Computed values

Within r²SCAN+U, NiO (P63/mmc) is found to have a compression modulus of 209 GPa. In experiments on NiO (rhombohedrally distorted rock salt, Fm-3m), the bulk modulus is 170.4 GPa (single crystal, single-crystal x-ray diffraction under pressure).
2H-MoSe$_{2}$ was studied in r²SCAN + SOC, where its energy separation of the spin-split valence bands equals 0.00 meV, its spin-splitting parameter α of the valence band equals 0.00 eV Å, its spin-splitting energy ΔE (CB) equals 0.00 meV and its conduction-band spin-splitting coefficient α equals 0.00 eV Å.
Within PET-OMat-S+D3(BJ) (machine-learned potential), Ga$_{5}$AlN$_{2}$P$_{4}$ (P3m1) (biaxial ε$_{∥}$ = +0.8%, (11$\bar{2}$0) plane) is found to have a lowest zone-centre optic mode frequency (negative when imaginary) of 48.49 cm-1.
Within r²SCAN+rVV10, RbAu$_{3}$Se$_{2}$ (P$\bar{3}$m1) is found to have an E$_{f}$ of -0.44 eV atom⁻¹.
Y$_{4}$AlSb$_{5}$ (I4/m) was studied in r2SCAN meta-GGA, where its density equals 5.679 g cm⁻³, its average nearest-neighbour interatomic distance equals 2.985 Å, its a-axis lattice constant equals 9.693 Å, its lattice parameter c equals 6.171 Å and its average nearest-neighbor distance at the 6-coordinate Al site equals 2.969 Å.
CaPaUS$_{6}$ (P$\bar{3}$1c) was studied in r²SCAN+rVV10, where its E$_{f}$ equals -1.78 eV atom⁻¹.
La$_{3}$Pt$_{2}$Zn$_{2}$Si$_{4}$ (Immm) was studied in r2SCAN meta-GGA, where its resistivity–mean free path product along the worst axis equals 49.0 ×10⁻¹⁶ Ω m².
YInSeS (P-6m2) was studied in r2SCAN meta-GGA, where its powder d$_{eff}$ equals 6.95 pm/V, its maximum SHG coefficient d for parallel pump and harmonic polarizations equals 10.1 pm/V and its nonlinear optical Miller delta δ$_{M}$ equals 0.019 pm/V.